Calculated properties

CoPt$_5$Zn$_4$ in P4/mmm by PBEsol → electronic density of states near the Fermi level (within about 0.2 eV) 0.446 states/eV per atom, spin polarization ratio near the Fermi energy -41.25 %, maximum atom-resolved spin moment 1.952 Bohr magnetons, magneto-crystalline anisotropy energy per atom (positive values indicate an easy axis) -0.193 meV/atom, uniaxial magnetocrystalline anisotropy constant K$_u$ (positive for easy axis) -2.245 MJ/m³, m$_L$ (most magnetic element) 0.076 Bohr magnetons
benitoite-type BaSi$_4$O$_9$, O vacancy defect, 12l site at (0.11, 0.44, 0.11) by HSE06 (remark: further charges may be stable) → FWHM at 300 K of the luminescence from electron capture by a centre of charge +1 0.92 eV
La$_8$Se$_{11}$S in Pm by HSE06 → S–neighbour distance averaged over the 5 closest atoms 3.027 Å, Se–neighbour distance averaged over the 5 closest atoms 3.097 Å
NiPt$_2$O$_2$(AsO$_4$) in C2/c by r²SCAN+U → ⟨V$_{Bader}$⟩(Ni) 8.9 Å³, ⟨V$_{Bader}$⟩(Pt) 13.5 Å³, ⟨V$_{Bader}$⟩(As) 13.3 Å³, ⟨V$_{Bader}$⟩(O) 10.8 Å³
BiSnSe in Cm by r²SCAN+rVV10 → ε″ (interband, 0.5 eV) 58, ε″ (interband, 0.75 eV) 37, ε″ (interband, 1 eV) 31, ε″ (interband, 1.25 eV) 22, ε″ (interband, 1.5 eV) 20, ε″ (interband, 2 eV) 24
SrLaSeS in R3m by r²SCAN+rVV10 → absorption cross section per particle volume (C$_{abs}$/V) for a small sphere immersed in water, 400 to 700 nm 11 μm²/μm³, absorption cross section per particle volume (C$_{abs}$/V) for a small sphere immersed in water, 700 to 1350 nm 30 μm²/μm³
Rh$_2$Pt$_3$Cu$_2$ in R3m by PET-OMat-S (machine-learned potential) → average volume per atom 14.2 Å^3/atom
Li2O in Fddd by HSE06 → computed bandgap energy 5.49 eV; vs observed: Li2O (Fm-3m): band gap = 8.0 eV (single crystal)
Ba$_6$AuIn in R$\bar{3}$ by r2SCAN → computed bandgap energy 0.00 eV
Ni$_6$Zn$_5$Sn in Cmmm, 119Sn Mössbauer spectroscopy by r2SCAN → Sn Mössbauer isomer shift with respect to CaSnO$_3$ or SnO$_2$ 1.38 mm/s, nuclear quadrupole splitting of Sn 0.48 mm/s, electric field gradient V$_{zz}$ at Sn -5.80 ×10²¹ V/m², asymmetry parameter η of the Sn EFG tensor 0.05
RbAuO2 in Cmcm by r²SCAN+D3(BJ) → computed bandgap energy 1.96 eV
SnGe$_3$O$_8$ in Immm, Ge vacancy defect, 2b site (0, 0.5, 0.5), under growth conditions most favorable to the defect by r²SCAN with HSE06 band edges (remark: further charges may be stable) → E$_f$(q = -4, E$_F$ = E$_{VBM}$) 15.51 eV
HfGeSe in P4/nmm, electrons in the conduction band by r²SCAN + SOC (remark: The undoped crystal's own electrons and holes change the coefficient by 10 μV/K or more up to 10²⁰ per cm³ at 300 K, up to 10²¹ at 600 K and up to 10²¹ at 900 K, and the second set's often at heavier doping and lower temperature too. Those values, of which some even have their sign reversed, hang on the overlap, and on giving electrons and holes the same relaxation time. r2SCAN can close a real gap. HSE06 gives these bands no gap) → (S²σ/τ)_max at T = 300 K 63 ×10¹⁰ W/(m K² s)
Y$_2$RhSi$_3$ in P6$_3$/mmc by r2SCAN → Re ε$_r$ at 633 nm wavelength 2.6, ε$_2$ at 633 nm 22
Ba$_3$Bi$_2$(PO$_4$)$_4$ in C2/c by r2SCAN → average volume per atom 14.8 Å^3/atom; vs observed: volume = 14.60 Å³/atom (diffraction)
wurtzite AlN in P63mc, B on Al's site next to C on N's site by HSE06 (remark: B_Al–C_N(+3) has rearranged away from the named sites) → binding energy (isolated defects minus complex) for B$_\text{Al}^{+}$ + C$_\text{N}^{+}$ + h⁺ -> (B$_\text{Al}$-C$_\text{N}$)$^{3+}$ 2.76 eV
HfZrO4 in Pc, Al on Hf's site next to Sr on Hf's site, an ordered alloy by HSE06 → total magnetic moment in charge state -3 0 Bohr magnetons
CsCaTiCl6 in C2 by r²SCAN+U+rVV10 → average volume per atom 33.2 Å^3/atom
RbLiIrCl$_6$ in P312 by r²SCAN+rVV10 → magnetic moment at the Ir site 0.53 Bohr magnetons
LaSc$_2$Pt$_4$Al in R$\bar{3}$m by r2SCAN → n(La 5d) per atom summed over filled states 2.1, centroid of the occupied La 5d PDOS (E$_F$ = 0) -2.28 eV, n(La 4f) per atom summed over filled states 0.2, centroid of the occupied La 4f PDOS (E$_F$ = 0) -1.92 eV, n(Sc 3d) per atom summed over filled states 1.8, centroid of the occupied Sc 3d PDOS (E$_F$ = 0) -2.93 eV
CsDyS$_4$ in P4/nbm, As at the S position, defect formation energy minimized over growth conditions by r²SCAN+rVV10 with HSE06 band edges → E$_f$(q = 0, E$_F$ = E$_{VBM}$) 2.61 eV, E$_f$(q = -1, E$_F$ = E$_{VBM}$) 3.22 eV
Pb2ScPaO6 in No. 12 by r²SCAN shifted to the HSE06 gap + SOC → computed absorption threshold measured from the band-gap energy 0.25 eV, direct absorption onset at α = 10 μm⁻¹ 3.94 eV, α$_{direct}$ at λ = 589 nm 0.00 per μm, ideal PCE at 0.5 μm absorber thickness (direct transitions only) 5.9 %
Y8C2BiPb3 in Amm2, -0.8% biaxial strain in the (001) plane by PET-MAD-S 1.6 (machine-learned potential) → total energy per atom referenced to zero strain 1.706 meV/atom, average in-plane stress (tensile positive) -1.280 GPa
K$_3$H$_2$I in P$\bar{3}$m1 by r²SCAN shifted to the HSE06 gap + SOC → n$_{⊥c}$ (λ = 589 nm) 1.71, refractive index along the c axis at 589 nm 1.73
Y$_2$NiZn in Amm2 by r2SCAN → ħω_p (intraband, unscreened) 3.37 eV, minimum principal-axis bare plasma energy ħω_p,min 2.87 eV, energy of the lowest plasmon mode 13.17 eV, plasmonic quality factor −ε$_1$/ε$_2$ at 633 nm 0.35, solar absorptance α$_s$ (opaque) 38 %, visible light transmission (VLT) through a 10 nm film 30 %
Sr$_4$RhCu$_3$ in Pmm2 by r2SCAN → Bader partial charge averaged over Sr sites 1.23 e, Bader partial charge averaged over Rh sites -1.63 e, Bader partial charge averaged over Cu sites -1.10 e
SrCaSn2 in Pmc21 by r2SCAN → computed bandgap energy 0.00 eV
CsLiCdF$_4$ in P2$_1$/m by r²SCAN shifted to the HSE06 gap → zero-frequency electronic refractive index 1.51, high-frequency dielectric constant 2.27, refractive index at 589 nm 1.52, long-wavelength Δn 0.012, birefringence at 589 nm 0.012, Abbe value 76
Hg$_2$ZnS$_3$(010) surface in Cmc2$_1$, slab thickness = 3.5 Å by PBEsol → surface ionization potential (IP) 5.55 eV
Na$_2$VCoH$_6$ in Fm$\bar{3}$m by r²SCAN+rVV10 → computed bandgap energy 0.00 eV
BiTaF$_8$ in P2$_1$/m, p-type transport by r²SCAN + SOC (remark: The holes are so heavy that they may hop rather than move in bands, which the calculation assumes) → thermoelectric power (TEP) at 600 K with doping of 1e+18 per cubic centimetre 807 μV K⁻¹, thermoelectric power (TEP) at 600 K with doping of 1e+19 per cubic centimetre 609 μV K⁻¹, thermoelectric power (TEP) at 600 K with doping of 1e+20 per cubic centimetre 410 μV K⁻¹, thermoelectric power (TEP) at 600 K with doping of 1e+21 per cubic centimetre 213 μV K⁻¹
FeGeO$_3$ (iron metagermanate) in P2/m by r²SCAN+U → mass density 4.15 g/cm³